First-principles data

SrCrNiAs₂ (I4̄m2, #119) by r2SCAN meta-GGA → electric field gradient Vzz at Sr -1.79 ×10²¹ V/m², Sr quadrupolar asymmetry parameter ηQ 0.00, size of the Sr NMR quadrupolar coupling CQ 13.2 MHz, highest NQR transition frequency for Sr 2.20 MHz, electric field gradient Vzz at Cr 0.39 ×10²¹ V/m², Cr quadrupolar asymmetry parameter ηQ 0.00
FeIrGa (C2/m, #12) by r2SCAN+rVV10 → largest site-resolved magnetic moment 3.11 Bohr magnetons, saturation magnetisation μ_0M_s 0.89 T, absolute value of the spin polarization at EF 43 %, E(lowest non-FM order) − E(FM) 67 meV per magnetic atom
ordered MnFe₂Sn₀.₅Si₀.₅ (P4/mmm, #123), 1/1 superlattice by rMS-RPBEl → density of electronic states g(E) within roughly 0.4 eV on either side of the Fermi level 0.653 states/eV per atom, maximum spin magnetic moment on a single atom 3.235 Bohr magnetons
NbSiAs (P4/nmm, #129), (101)-oriented surface, As-terminated, with Si beneath by r2SCAN meta-GGA → work function 5.0 eV
ZnNiAl₄O₈ (R3m, #160), temperature: 600 K by r2SCAN+U → phonon thermal conductivity 3.4 W m-1 K-1, lattice contribution to thermal conductivity in the isotopically pure limit 3.4 W m-1 K-1, lattice thermal conductivity including grain-boundary scattering (100 nm grains) 3.2 W m-1 K-1, lattice thermal diffusivity (D_lat) 0.86 mm²/s, constant-volume heat capacity 3.94 MJ/(m³ K), anharmonic linewidth/frequency (heat-capacity-weighted, %) 4.9
NbWRu₆Si₄ (I4/mmm, #139), external pressure of 6 GPa by DFT (PBEsol) (remark: without LO-TO splitting) → highest Γ-point phonon frequency 433 cm^-1
MnAsSe₄ (C2/m, #12) by r2SCAN+rVV10 → volume per atom 22 Å³ per atom
MgAgAs-type ScAuSn, external pressure of 1.5 GPa by PET-OMAD-S (machine-learned potential) → directionally averaged lattice thermal conductivity κL at 300 K 10.22 W m-1 K-1, mean phonon thermal conductivity κph at 300 K, excluding phonon-isotope scattering 10.30 W m-1 K-1; vs experiment: ScAuSn (F-43m) at ambient pressure: thermal conductivity 11 W/(m K) (polycrystal, 295 K, less the electrons' part, flash diffusivity with Dulong-Petit heat capacity)
RaAsF (Cmcm, #63) by r2SCAN+rVV10 → reflectivity (450 nm) 15 %, reflectivity (550 nm) 11 %, reflectivity (633 nm) 36 %, reflectivity (650 nm) 37 %
SrPd4As3 (P4/mmm) by r2SCAN meta-GGA → closest Pd–As contact distance 2.53 Å, closest Sr–As contact distance 3.31 Å
HgO (P3₂21, #154) by r2SCAN+rVV10 → electron DOS mass mde 2.7 m_0, CB effective density of states at 300 K 1.1e+20 cm⁻³, energy distance from the lowest conduction band to the next 1.64 eV, hole effective mass mh* 1.9 m_0, m*_DOS,h 6.0 m_0, hole effective density of states (Nv) at 300 K 3.6e+20 cm⁻³
Ca₂AuAs (Fm3̄m, #225) by r2SCAN shifted to the HSE06 gap+SOC → direct-transition absorption coefficient α(589 nm) 64 per μm, ideal solar cell efficiency for a 0.5 μm thick absorber with direct absorption only 0.1 %